Benchmark for CdPo (F-43m)

Volume: calculated: r2SCAN+rVV10 37.7 Å³/atom; PET-MAD-S 1.6 (machine-learned potential) 37.99 Å³/atom; OFR2 37.24 Å³/atom; DFT (r2SCAN) 38.48 Å³/atom; PBEsol+SOC 38.05 Å³/atom; r2SCANh 37.95 Å³/atom; DFT (LDA) 36.57 Å³/atom; HSE06+D3 36.35 Å³/atom; r2SCAN+rVV10+SOC 38.15 Å³/atom; optB88-vdW 40.33 Å³/atom; DFT-PBEsol 37.39 Å³/atom; r2SCAN+SOC 39.01 Å³/atom; hybrid DFT (HSE06) 38.55 Å³/atom; SCAN+rVV10 36.7 Å³/atom | lab: 37.01 Å³/atom (diffraction)
Density: calculated: r2SCAN+rVV10 7.08 g/cm³; HSEsol 7.21 g/cm³; HSE06+D3 7.34 g/cm³; hybrid DFT (HSE06) 6.92 g/cm³; DFT (r2SCAN) 6.93 g/cm³ | lab: 7.2 g/cm³ (sphalerite)
Lattice constant a: calculated: DFT (r2SCAN) 6.752 Å | lab: 6.665 Å